Within PET-OMat-S+D3(BJ) (machine-learned potential), Ba2CaGa2P4 in C2/m, No. 12 is found to have a bulk modulus B_0 of 49 GPa.
Within HSE06 hybrid DFT, Rb2CrBr4Cl2 in Cmme, No. 67 is found to have a calculated band gap E_g of 0.3 eV.
Mobile electrons in CeHf3O8 in P1, No. 1 was studied in r2SCAN+SOC (remark: The electrons are so heavy that they may hop rather than move in bands, which the calculation assumes), where its Seebeck coefficient at 900 K and a carrier concentration of 1e+18 cm⁻³ equals -877 μV K⁻¹, its Seebeck coefficient at 900 K and a carrier concentration of 1e+19 cm⁻³ equals -680 μV K⁻¹, its Seebeck coefficient at 900 K and a carrier concentration of 1e+20 cm⁻³ equals -482 μV K⁻¹ and its Seebeck coefficient at 900 K and a carrier concentration of 1e+21 cm⁻³ equals -283 μV K⁻¹.
CuSb2F8 in C2/m was studied in r2SCAN+rVV10, where its d_NN(Cu–F) equals 1.83 Å and its d_NN(Sb–F) equals 2.00 Å.
Within r2SCAN+rVV10, CrTaSe5 in P2_1/m, No. 11 is found to have a Ta quadrupolar coupling magnitude of 373 MHz and a max. NQR freq. (Ta) of 79.6 MHz.
The (10-10) face of NbMo2 in P-3m1, No. 164 (3.9 Å thick layer) was studied in PBEsol+DMFT, where its largest persistent d-electron local moment in the paramagnet equals 0.178 Bohr magnetons, its maximum instantaneous local moment of a d shell equals 1.792 Bohr magnetons and its quasiparticle mass renormalization equals 1.148.
Within r2SCAN meta-GGA, the (100) face of Eu2Os3B5 in C2, No. 5 (top layer Eu, then B) is found to have an E_vac − E_F of 3.0 eV.
Within r2SCAN meta-GGA, MgAl2O4 spinel is found to have a heat capacity per unit mass at room temperature of 0.818 kJ/(kg K).
LaGaO3 in Pm-3m was studied in r2SCAN meta-GGA, where its average longitudinal optical (LO) phonon energy equals 58 meV.
CuPbF6 in R-3, No. 148 was studied in r2SCAN meta-GGA, where its lowest optical phonon frequency at Γ (imaginary shown as negative) equals -1096 1/cm.
Mobile electrons in Ta2NbO7F in Cmmm, No. 65 was studied in HSE06+SOC, where its highest power factor normalised by the relaxation time at room temperature with a Seebeck coefficient of magnitude no less than 100 microvolts per K equals 11 ×10¹⁰ W/(m K² s).
Within DFT (PBEsol), Mo2NiPt in P2/m, No. 10 (superlattice period 2 + 2) is found to have a bulk modulus B_0 of 283 GPa.
Within LAK, rutile-type MnF2 is found to have a c33 of 177 GPa, a c44 of 26.6 GPa and a c66 of 74.2 GPa. In experiments on it, the C33 is 165.3 GPa (295 K, average of earlier room-temperature measurements), the C44 is 30.9 GPa (rutile, single crystal, resonance frequency) and the C66 is 69.4 GPa (rutile, single crystal, resonance frequency).
Within r2SCAN+rVV10, Cu(NH3)2CO3 in P2_1/c, No. 14 is found to have a d_NN(N–H) of 1.02 Å, a d_NN(C–O) of 1.26 Å and a d_NN(Cu–N) of 1.97 Å.
ScSnTe in P4/nmm, No. 129 was studied in HSE06 hybrid DFT, where its calculated E_gap with SO coupling equals 0.00 eV.
The (10-11) surface of Ni3S2 in R32 (ending in NiS over Ni) was studied in r2SCAN meta-GGA, where its E_vac − E_F equals 4.7 eV.
C8H12NNaO10 in P-1 was studied in r2SCAN+rVV10, where its ΔE_hull equals 221 meV per atom, its E_coh per atom equals 4.63 eV per atom and its D_calc equals 1.70 g/cm³.
Within HISS+SOC, the (100) face of LaSc2Al2 in P4/mbm, No. 127 (17.0 Å thick layer) is found to have a mean density of states in a window of roughly ±0.2 eV centred on E_F of 0.576 states/eV per atom.
K2TaBr6 in P2_1/c, No. 14 was studied in r2SCAN+rVV10, where its net spin moment equals 0.1 μB per atom.
Within DFT (PBEsol), Ta4Ga2CN in P-3m1, No. 164 is found to have a formation energy per atom of -0.6 eV per atom.
Within r2SCAN+rVV10, amorphous Ge–Te–Se (19 at.% Ge, 73 at.% Te and 8 at.% Se) (remark: a learned potential made the glass) is found to have an isochoric specific heat capacity from harmonic phonons at 100 K of 0.176 kJ/(kg K), an isochoric specific heat capacity from harmonic phonons at 150 K of 0.197 kJ/(kg K), an isochoric specific heat capacity from harmonic phonons at 200 K of 0.206 kJ/(kg K), an isochoric specific heat capacity from harmonic phonons at 250 K of 0.211 kJ/(kg K), an isochoric specific heat capacity from harmonic phonons at room temperature of 0.214 kJ/(kg K) and an isochoric specific heat capacity from harmonic phonons at 400 K of 0.216 kJ/(kg K).
Within r2SCAN meta-GGA, Ca3Pd4Ge4 in Immm, No. 71 is found to have a Ca root mean square displacement (1D RMSD) at 0 K of 0.055 Å, a Pd root mean square displacement (1D RMSD) at 0 K of 0.041 Å and a Ge root mean square displacement (1D RMSD) at 0 K of 0.043 Å.
Within r2SCAN meta-GGA, Nb5Pt3 in Cmmm, No. 65 is found to have a d_NN(Nb–Pt) of 2.69 Å and a smallest niobium–niobium separation d_min of 2.81 Å.
Within r2SCAN meta-GGA, FeRuRhSi in F-43m is found to have a 3d orbital population per Fe atom (occupied states) of 6.5, a Fe 3d-band center vs. E_F (occupied states) of -4.28 eV, a 4d orbital population per Ru atom (occupied states) of 7.6, a Ru 4d-band center vs. E_F (occupied states) of -3.39 eV, a 4d orbital population per Rh atom (occupied states) of 8.4 and a Rh 4d-band center vs. E_F (occupied states) of -3.96 eV.
Within r2SCAN with HSE06 band edges, the point defect Mg_Al in AlAs (growth conditions most conducive to defect formation) (remark: further charges may be stable) is found to have a defect formation energy E^f for a mid-gap Fermi level of 0.46 eV.
Within r2SCAN+U, Ni2InSnO6 in R3, No. 146 is found to have a size of the spin moment per nickel atom with spin-orbit interaction included of 1.46 Bohr magnetons and a total spin magnetic moment with spin-orbit coupling of 3.00 μB per formula unit.
HfZnGe2 in P4/nmm, No. 129 was studied in r2SCAN meta-GGA, where its bulk modulus B_0 equals 115 GPa.
Within r2SCAN meta-GGA, tetragonal AgTaO3 is found to have a bulk modulus B_0 of 191 GPa.
GaInAsBi in P3m1, No. 156 (in the GaInAsSb lattice) was studied in r2SCAN meta-GGA (remark: without LO-TO splitting), where its highest optical phonon frequency at Γ equals 260 1/cm.
Na3LiPu2O6 in C2/m was studied in r2SCAN+U, where its 6d orbital population per Pu atom (occupied states) equals 1.5, its plutonium 6d band centre (filled states only, valence band top at zero) equals -3.40 eV, its 5f orbital population per Pu atom (occupied states) equals 4.8, its plutonium 5f band centre (filled states only, valence band top at zero) equals -1.18 eV, its 2p orbital population per O atom (occupied states) equals 4.9 and its oxygen 2p band centre (filled states only, valence band top at zero) equals -2.63 eV.
Within HSE06 hybrid DFT, ZrNi2Si2 in I4/mmm, No. 139 (under biaxial strain of +2% in the (100) plane) is found to have a calculated band gap E_g of 0.0 eV.
The (10-14) face of AgAu31S16 in R-3m, No. 166 was studied in r2SCAN meta-GGA (remark: may be polar), where its surface formation energy equals 0.5 J m⁻².